Computed values

Within HSE06, ThOS (space group P4/nmm) is found to have a calculated band gap of 2.02 eV. As measured, it has a band gap of 2.22 eV (single crystal, single-crystal optical absorption).